DFT (PBEsol) predicts that rock-salt PbTe (Fm-3m) (remark: without LO-TO splitting) has a maximum zone-center phonon frequency (no LO-TO splitting) of 45 cm⁻¹. In experiments on it, the highest zone-centre phonon is 18 cm⁻¹ (rock salt, 5 K, optical spectroscopy). DFT (PBE) gives B6 Li1 S3 (C2/m) a B_0 of 103 GPa. r2SCAN meta-GGA gives In1 Li2 Mg1 (Fm-3m) a density of 3.42 g/cm³, a cohesive energy of 2.09 eV/atom and a N(E_F) of 0.29 per eV per atom. r2SCAN+U+rVV10 gives VO(OH) (Pnma) a maximum local magnetic moment of 1.53 Bohr magnetons, a volume magnetization μ_0M of 0.67 T and an energetic preference for ferromagnetism over the lowest-lying alternative ordering of 4 meV per magnetic atom. r2SCAN meta-GGA predicts that Sr1 Zn1 (P6_3/mmc) has a volume per atom of 32 Å3/atom. DFT (PBE) gives Ag1 Cr1 F6 Pd1 (R3) a maximum local magnetic moment of 2.15 Bohr magnetons, a volume magnetization μ_0M of 0.09 T and an energetic preference for ferromagnetism over the lowest-lying alternative ordering of -75 meV per magnetic atom. r2SCAN meta-GGA gives Cd1 Pd2 Te1 (I4/mmm) a density of 10.17 g/cm³, a cohesive energy of 3.12 eV/atom and a N(E_F) of 0.22 per eV per atom. r2SCAN meta-GGA gives B5 Cu1 Sc1 Ti2 (Cmcm) a formation enthalpy of -0.9 eV/atom. HSE06 hybrid DFT predicts that B1 Ga1 Li2 O4 (C222_1) has a computed VBM–CBM gap of 6.4 eV. r2SCAN+rVV10 predicts that At6 Ir1 K2 (P4/mnc) has a density of 7.28 g/cm³, an energy relative to the most stable decomposition products of 54 meV atom⁻¹ and a N(E_F) of 0.49 per eV per atom. r2SCAN meta-GGA predicts that B1 Ga2 Ir6 (Fm-3m) has a shear modulus of 115.6 GPa and an E-modulus of 306 GPa. r2SCAN meta-GGA predicts that In4 K1 Pt3 (P4/mmm) has a formation enthalpy of -0.5 eV/atom. HSE06 hybrid DFT predicts that O20 Pb2 Sn1 Ti7 (P2/c) has a computed VBM–CBM gap of 3.4 eV. HSE06 hybrid DFT predicts that Cu1 Li3 O2 (Ibam) has a computed minimum direct band gap of 3.15 eV. r2SCAN meta-GGA gives Pb4 Pd1 Rh1 (I422) a Drude plasma frequency calculated with r2SCAN of 4.49 eV, a line resistivity at 8 nm linewidth and 300 K (square cross-section, r2SCAN) of 56.8 μΩ cm, a phonon-limited resistivity at 77 K from the Ziman formula (r2SCAN) of 10.33 μΩ cm, a phonon-limited (1/ρ)(dρ/dT) at T = 300 K from r2SCAN of 0.34 % per K, a Drude momentum relaxation time at T = 300 K calculated with r²SCAN of 5.3 fs and a ρ_max/ρ_min over crystal directions in r2SCAN of 1.51. strained cells' levels (r2SCAN, without spin-orbit coupling) gives Cu2 Mg1 S4 Sn1 (I-42m) a deformation potential E_def of the valence band of 0.8 eV. AM05 predicts that AlB2-type VB2 (+1.5% axial strain along [11-20] at fixed cross-section) has a DOS within ~0.2 eV of E_F of 0.395 states/eV per atom, a Fermi-surface average of v_F of 4.969 10⁵ m/s, a directionally averaged bare plasma frequency of 6.094 eV, a (ρλ)_avg over directions of 7.169 10⁻¹⁶ Ω m², a strain-induced change in total energy of 3.629 meV atom⁻¹ and a σ (uniaxial, tension positive) of 10.23 GPa. r2SCAN meta-GGA gives Hf3 Pd1 Ta4 (P4/mmm) a density of 14.97 g/cm³, a cohesive energy of 7.02 eV/atom and a N(E_F) of 1.09 per eV per atom. r2SCAN+rVV10 gives C4 I8 O1 Y9 (Pmmn) a maximum-to-median ratio of the three principal plasma frequencies of 2.3. MACE-MPA-0 (machine-learned potential) predicts that nitratine (NaNO3) (R-3c) (at 7.5 GPa) has a volume per atom of 11 Å3/atom. In experiments on NaNO3 (R-3c) at ambient pressure, the volume is 12.50 Å³/atom (diffraction). r2SCAN+rVV10 predicts that Cl2 H1 K1 (Pnnm) has a density of 1.70 g/cm³, an energy relative to the most stable decomposition products of 35 meV atom⁻¹ and a cohesive energy of 2.93 eV/atom. r2SCAN+D3(BJ) gives a sheet of MoSSe (P3m1) (2 layers) a cleaving energy of 0.5 J/m². r2SCAN+rVV10 predicts that Cs2 O4 W1 (C2) has a net spin moment of 0.0 Bohr magnetons per atom. r2SCAN+rVV10 predicts that Po2 Rb6 S1 (P-3m1) has a computed VBM–CBM gap of 1.8 eV. DFT (PBEsol) gives the (11-20) surface of PtSeTe (P3m1) (9.8 Å film) a mean nearest-neighbor separation of 2.496 Å, a distance between the top and bottom atomic planes of the slab of 7.508 Å and a min. internuclear distance of 2.429 Å. r2SCAN meta-GGA gives Ni1 P1 Ti1 (P6_3/mmc) (spin-restricted) a density of 5.81 g/cm³, a cohesive energy of 5.23 eV/atom and a N(E_F) of 0.74 per eV per atom. GW (G₀W₀@PBE) predicts that Na2O (Fm-3m) (-2% uniaxial strain along [001]) has a computed direct gap E_g,dir of 3.718 eV. DFT (PBEsol) predicts that Heusler TiCu2In (Fm-3m) has a volume per atom of 15 Å3/atom. Experiment gives it a volume of 15.05 Å³/atom (diffraction). r2SCAN+rVV10 gives Ga2 Na2 S6 Sn1 (Fdd2) a density of 3.15 g/cm³ and a cohesive energy of 3.68 eV/atom. Experimentally, it has a density of 3.073 g/cm³ (α, orthorhombic, X-ray density). r2SCAN meta-GGA predicts that NaZnAl (Imma) has a density of 3.34 g/cm³, a cohesive energy of 2.07 eV/atom and a N(E_F) of 0.27 per eV per atom. r2SCAN+D4 gives C2 Ga1 Lu1 Zn1 (P3m1) a density of 8.97 g/cm³. DFT (PBEsol) predicts that MgZn2O3 (I-4m2) (+3% uniaxial strain along [001]) has a volume per atom of 12 Å3/atom.